Calculated properties

YAuOSe (space group P4/nmm, #129) by r2SCAN meta-GGA -> ΔE_hull 162 meV per atom, atomisation energy per atom 5.24 eV per atom, ρ_calc 8.63 g/cm3, E_form (SOC) -2.000 eV per atom
marcasite-type ruthenium diantimonide by r2SCAN meta-GGA -> ΔE_hull 0.0 meV per atom, atomisation energy per atom 4.08 eV per atom, ρ_calc 8.87 g/cm3, E_form (SOC) -0.283 eV per atom; vs measured: density 9.063 g/cm³ (loellingite, 298 K), formation enthalpy -50.4 kJ/mol, or -0.174 eV per atom (by direct synthesis calorimetry)
argutite (germanium(IV) oxide) by r2SCAN meta-GGA -> ΔE_hull 0.0 meV per atom, atomisation energy per atom 5.00 eV per atom, ρ_calc 6.22 g/cm3; vs measured: cohesive energy 340.9 kcal/mol (rutile), density 6.279 g/cm³ (rutile structure, 298 K)
InSnIBr₄ (space group C2/m, #12) by r²SCAN+rVV10 -> ΔE_hull 92 meV per atom, atomisation energy per atom 2.71 eV per atom, ρ_calc 4.03 g/cm3, E_form (SOC) -0.771 eV per atom
GdInPo₂ (space group R-3m, #166) by r²SCAN+rVV10 -> ΔE_hull 21 meV per atom, atomisation energy per atom 3.83 eV per atom, ρ_calc 8.00 g/cm3, E_form (SOC) -0.780 eV per atom
indium(III) phosphite (In₂(HPO₃)₃) (space group P6₃/m, #176) by r2SCAN meta-GGA -> ΔE_hull 0.0 meV per atom, atomisation energy per atom 4.59 eV per atom, ρ_calc 3.37 g/cm3
PbMnF₆ (space group Fm-3m, #225) by r²SCAN+U -> ΔE_hull 43 meV per atom, ρ_calc 4.12 g/cm3, E_form (SOC) -2.519 eV per atom
zinc tetracyanidoborate (ZnB₂C₈N₈) (space group P-3m1, #164) by r²SCAN+rVV10 -> ΔE_hull 556 meV per atom, atomisation energy per atom 5.80 eV per atom, ρ_calc 1.73 g/cm3